First-principles data

Compound, Symmetry, System, Functional, Remark, Result, lab value
lanthanum tin telluride (LaSnTe), I4/mmm, -, r2SCAN+rVV10, -, field gradient Vzz (La) 3.96 ×10²¹ V/m²; field gradient's asymmetry (La) 0.00; quadrupole coupling size (La) 19.7 MHz; highest NQR line (La) 4.23 MHz; field gradient Vzz (Sn) -23.2 ×10²¹ V/m²; field gradient's asymmetry (Sn) 0.49, -
NiO(OH), Pnma, -, r2SCAN+U, -, volume 7.8 Å³/atom, -
TaVCSe2, P3m1, -, r2SCAN+rVV10, -, bulk modulus 68 GPa, -
barium thulium zinc oxide (BaTm2ZnO5), Pnma, -, HSE06 hybrid DFT, -, electronic permittivity 3.94; refractive index 1.99; birefringence 0.013; reflectance below the gap 0.109; electronic polarisability 14.1 Å³ per formula unit, -
HgS2, Pbca, (100) surface, the study of adsorption in HSE06 (starting from r2SCAN's structures), -, adsorption energy of CO by HSE06 -0.05 eV, -
Ca3BN3, P4/mmm, -, HSE06 hybrid DFT, -, volume 14.7 Å³/atom, volume 14.78 Å³/atom (diffraction)
intermetallic LaY3Co8, R3m, -, r2SCAN meta-GGA, -, field gradient Vzz (La) 0.77 ×10²¹ V/m²; field gradient's asymmetry (La) 0.00; quadrupole coupling size (La) 3.83 MHz; highest NQR line (La) 0.822 MHz, -
Zr2Pd2AgAuIn2, P-4m2, -, r2SCAN meta-GGA, -, plasma frequency 4.38 eV; rms Fermi velocity 5.97 ×10⁵ m/s; resistivity times mean free path 16.0 ×10⁻¹⁶ Ω m²; lowest plasma frequency 4.19 eV; highest plasma frequency 4.47 eV; resistivity times mean free path along best axis 15.3 ×10⁻¹⁶ Ω m², -
Mg2MnGa3, R-3m, -, r2SCAN meta-GGA, -, density 5.12 g/cm³; energy above competing phases 10 meV/atom; cohesive energy 2.72 eV/atom; states at Fermi level 0.28 per eV per atom, -
In(IO3)2(OH)·H2O, P-1, -, r2SCAN+rVV10, -, "electrons per atom (filled shells, In 5s) 0.5; band centre from the valence band top (filled shells, In 5s) -5.33 eV; electrons per atom (filled shells, In 5p) 0.8; band centre from the valence band top (filled shells, In 5p) -3.77 eV; electrons per atom (filled shells, H 1s) 0.3; band centre from the valence band top (filled shells, H 1s) -5.99 eV", -
intermetallic MgV3Fe8, R3m, -, MACE-MPA-0 (machine-learned potential), -, bulk modulus 150 GPa, -
film of tetragonal Ta5Ge3(211) on cubic Si(111), -, -, r2SCAN+rVV10 with HSE06 band edges, this method failed a lab check: a barrier's change between two metals on one substrate, electron barrier 0.41 eV; hole barrier 0.71 eV, -
K2MoS4, Pnma, -, r2SCAN+rVV10, -, "rms displacement at 298 K (K, a) 0.160 Å; rms displacement at 298 K (K, b) 0.184 Å; rms displacement at 298 K (K, c) 0.180 Å; rms displacement at 298 K (Mo, a) 0.126 Å; rms displacement at 298 K (Mo, b) 0.122 Å; rms displacement at 298 K (Mo, c) 0.122 Å", -
alpha-Mg2V2O7, P21/c, -3% uniaxial strain along [010], HSE06 hybrid DFT, -, lowest optical phonon at the zone centre (negative if imaginary) 117.9 cm⁻¹, -
α-HgI2, P42/nmc, electrons, r2SCAN + SOC, -, Seebeck coefficient at 900 K (doping 1e+18 per cm³) -452 μV/K; Seebeck coefficient at 900 K (doping 1e+19 per cm³) -260 μV/K; Seebeck coefficient at 900 K (doping 1e+20 per cm³) -116 μV/K, -
intermetallic HfCrAl, Amm2, -, r2SCAN + SOC, -, spin magnetisation 0.27 T, -
intermetallic Au2InAl3, P-4m2, -, optB88-vdW, -, volume 20.0 Å³/atom, -
vanadium germanide (VGe2), Fddd, -, r2SCAN + SOC, -, bound on the energy product 9 kJ/m³; spin magnetisation 0.21 T, -
C8H40N4O16P4, P21/c, "(001) surface, ending in H (out of HO) over H, C (out of CH2O), 2 H, H (out of HN), half a plane of C, N (out of HN), 2 H, H2O (out of CH2O), O, O (out of HO) and O", r2SCAN+rVV10, -, tensile surface stress averaged over directions 0.0 N/m, -
Ca3SSe2, Immm, -, PET-OMat-S (machine-learned potential), -, energy of formation -2.06 eV/atom, -
intermetallic YZrRuIr, P4mm, -, r2SCAN meta-GGA, -, field gradient Vzz (Y) -1.05 ×10²¹ V/m²; field gradient's asymmetry (Y) 0.00; field gradient Vzz (Zr) 1.87 ×10²¹ V/m²; field gradient's asymmetry (Zr) 0.00; quadrupole coupling size (Zr) 7.94 MHz; highest NQR line (Zr) 2.38 MHz, -
In3Al2As5, R3m, -, PET-OMat-S (machine-learned potential), -, energy of formation -0.30 eV/atom, -
intermetallic Ti2GaAl6, C2/m, -, r2SCAN meta-GGA, -, interband ε2 (0.5 eV) 52; interband ε2 (0.75 eV) 49; interband ε2 (1 eV) 50; interband ε2 (1.25 eV) 46; interband ε2 (1.5 eV) 36; interband ε2 (2 eV) 32, -
GeO, I4/m, -, r2SCAN+rVV10, elastically unstable, elastic constant (C11) 19.9 GPa; elastic constant (C12) 16.2 GPa; elastic constant (C13) 3.5 GPa; elastic constant (C33) 135 GPa; elastic constant (C44) -4.2 GPa; elastic constant (C66) 17.6 GPa, -